DFT results

HfZrAl6 (#107) by r2SCAN -> reflectance (450 nm) 57 %, reflectance (550 nm) 58 %, reflectance (633 nm) 60 %, reflectance (650 nm) 60 %
MnPd4In5 (#123) by PBEsol -> magnetic moment 0.31 μB per atom
NaNi4O8 (#12), double counting: following, bands: r2scan, kelvin: 600 by r²SCAN+DMFT at 600 K -> magnetic ions' share of the states at the poorer edge of the gap by DMFT, taken as 0 if there is no gap or a wide band sets it 0.00 %
Sr2MgPd4Sn3 (#115) by r2SCAN -> states at the Fermi level per eV per atom of its element (Sr 4d) 0.52, states at the Fermi level per eV per atom of its element (Pd 4d) 0.26, states at the Fermi level per eV per atom of its element (Sn 5s) 0.046, states at the Fermi level per eV per atom of its element (Sn 5p) 0.76
LaPd4Ga6 (#187) by r2SCAN -> plasma frequency 4.91 eV, rms Fermi velocity 6.71 ×10⁵ m/s, resistivity times mean free path 14.7 ×10⁻¹⁶ Ω m², lowest plasma frequency 4.12 eV, highest plasma frequency 6.19 eV, resistivity times mean free path along best axis 9.80 ×10⁻¹⁶ Ω m²
amorphous germanium-arsenic-tellurium (15 at.% Ge, 21 at.% As and 64 at.% Te) by r²SCAN with HSE06's shift (remark: a learned potential made the glass; this method failed a lab check: Tauc gap, between like materials) -> calculated Tauc gap 0.666 eV
RbIBr6 (#166) by AM05 (remark: doubtful) -> electron effective mass 0.15 electron masses
NaY7C4 (P-6m2) by r2SCAN -> bulk modulus 46 GPa
alpha-Sr2Cu(BO3)2, 600 K by r2SCAN -> lattice thermal conductivity (a) 1.5 W/(m K), lattice thermal conductivity (b) 2.0 W/(m K), lattice thermal conductivity (c) 2.0 W/(m K)
Bi6WO12 (R-3), at 300 K by r²SCAN+rVV10 -> lattice thermal conductivity 2.0 W/(m K), isotopically pure lattice thermal conductivity 2.0 W/(m K), lattice thermal conductivity in 100 nm grains 1.7 W/(m K), lattice thermal diffusivity 0.89 mm²/s, isochoric heat capacity 2.29 MJ/(m³ K), heat capacity weighted anharmonic linewidth percent of frequency 4.8
Hf2N2O (#139) by r2SCAN (remark: without LO-TO splitting) -> highest zone-center phonon 801 cm⁻¹
Ba2CaZrH2O4 (#127) by PBEsol ΔSCF, scaled to measurement -> estimated energy of Ce³⁺'s lowest 4f-5d absorption 1.40 eV